When TaNbIr$_6$ [Fm$\bar{3}$m, #225] is calculated with PET-OMAD-S (machine-learned potential), the shear modulus (Hill average) is 198.2 GPa, the Young's modulus (Hill average) is 491.1 GPa, the highest zone-centre vibration of the computed cell is 195.0 cm⁻¹, the energy of mixing from TaIr3 and NbIr3 in the Pm-3m structure is 0.427 meV/atom, the Poisson's ratio (Hill average) is 0.239 and the longitudinal speed of sound in a polycrystal is 5.343 km/s. When Mg$_2$ZnN$_2$ [P$\bar{3}$m1, #164] is calculated with r2SCANh, the energy of formation is -0.4 eV per atom. When TaTiAl$_2$ [P4/mmm, #123] (2 + 2 superlattice) is calculated with DFT-PBEsol, the energy of formation is -0.3 eV per atom. In the lab, SbOF (Pnma) shows a volume of 16.62 Å³/atom (diffraction). We ran DFT-r2SCAN on L-SbOF and found that its volume is 17 Å³ per atom.